Calculated properties

DFT-PBEsol predicts that diyttrium carbide [R3̄m, no. 166] (+1.5% uniaxial strain along [0001]) has an average Poisson strain of -0.157 %.
DFT (r2SCAN) predicts that Co₄Fe₂TiSi [R3̄m, no. 166] has a computed band gap of 0.0 eV.
DFT (r2SCAN) predicts that Pd2AlI [I4/mmm] has a flat-surface absorptance averaged over the solar spectrum of 60 %, a plasmonic quality factor −ε1/ε2 at 633 nm of 0.00, a reflectance R at λ = 633 nm of 38 % and a visible light transmittance of a film 10 nm thick of 48 %.
PET-OMAD-S (machine-learned potential) gives AlGaNP [P3m1, no. 156] a lowest zone-centre optic mode frequency (negative when imaginary) of 107.2 cm^-1.
PET-OMAD predicts that AlTc₂Ti [Fm3̄m, no. 225] has a temperature derivative of pressure at constant volume and 300 K from a machine-learned interatomic potential of 4.36 MPa/K.
rSCAN predicts that half-Heusler NiScSb (+1% biaxial strain in the (111) plane) (remark: doubtful: the gap is so narrow that the bands may be inverted) has a directional harmonic mean hole mass ⟨1/mh*⟩⁻¹ of 0.314 m₀.
DFT (r2SCAN) predicts that mercury gallium telluride [Pc, no. 7] has a formation enthalpy of -0.4 eV per atom.
r2SCAN+U+rVV10 gives TcVCl₆ [P3̄1c, no. 163] a calculated density of 3.30 g/cc and an energy above the convex hull of competing phases of -43 meV atom⁻¹.
PBE+D3(BJ) predicts that a 2D sheet of SnTaTe₄ [P2/m, no. 10] (2 layers) has a cleaving energy of 0.5 J/m2.
DFT-PBEsol gives AlIn₂As₂Sb(112̄0) surface [P3m1, no. 156] (6.5 Å film) a specific surface energy of 0.6 J/m2.
DFT-PBE predicts that OsZr [Pm3̄m, no. 221] has an electronic DOS in a window of about ±0.2 eV centered on the Fermi energy of 0.199 states/eV per atom.
DFT (r2SCAN) gives Li₄NBr [R3̄m, no. 166] a formation enthalpy of -0.9 eV per atom.
DFT-PBE gives La2IrSi2 [Fdd2] a calculated density of 7.94 g/cc, an energy above the convex hull of competing phases of 95 meV atom⁻¹, a cohesion energy of 5.78 eV per atom and a density of states at the Fermi energy of 0.66 per eV per atom.
DFT (r2SCAN) predicts that Ni₄TeS₇ [R3, no. 146] has a calculated density of 4.94 g/cc, an energy above the convex hull of competing phases of 66 meV atom⁻¹ and a cohesion energy of 3.81 eV per atom.
r2SCAN+rVV10 gives PdTa2Se5 [Cmcm] a calculated density of 7.78 g/cc, an energy above the convex hull of competing phases of 27 meV atom⁻¹, a cohesion energy of 5.12 eV per atom and a density of states at the Fermi energy of 0.12 per eV per atom.
DFT (r2SCAN) predicts that HgCu₂YP₂ [P3̄m1, no. 164] has a calculated density of 7.19 g/cc, a cohesion energy of 3.72 eV per atom and a density of states at the Fermi energy of 0.613 per eV per atom.
DFT (r2SCAN) predicts that Fe₄CaSr₃O₁₂ [P4/mmm, no. 123] has a calculated density of 5.40 g/cc, an energy above the convex hull of competing phases of 10 meV atom⁻¹, a cohesion energy of 5.28 eV per atom and a density of states at the Fermi energy of 0.18 per eV per atom.
DFT-PBEsol predicts that RuGa [R-3m] has a mean atomic volume of 13 Å³/atom. Measurements on RuGa (Pm-3m) find a volume of 13.64 Å³/atom (diffraction).
DFT-PBE gives GaCoZr [Pnma, no. 62] a computed band gap of 0.0 eV.
DFT (r2SCAN) predicts that GaInO₃ [Ibca, no. 73] has a calculated density of 6.73 g/cc, an energy above the convex hull of competing phases of 66 meV atom⁻¹ and a cohesion energy of 4.66 eV per atom.
r2SCAN+rVV10 gives LaRbSe₃ [Pmmn, no. 59] a magnetic moment of 0.0 μ_B/atom.
r2SCAN+D4 gives Cd₂LiBr₂Cl₃ [P3m1, no. 156] (remark: without LO-TO splitting) an ω_max(Γ) of 434 cm^-1.
r2SCAN+rVV10 gives bismuth-II a magnetic moment of 0.0 μ_B/atom.
DFT-PBE predicts that 3C-silicon carbide (+4.5% biaxial strain in the (110) plane, other dimensions held) has a directional harmonic mean hole mass ⟨1/mh*⟩⁻¹ of 0.488 m₀. In the lab, unstrained SiC (3C, F-43m) shows a hole mass of 0.45 m_e.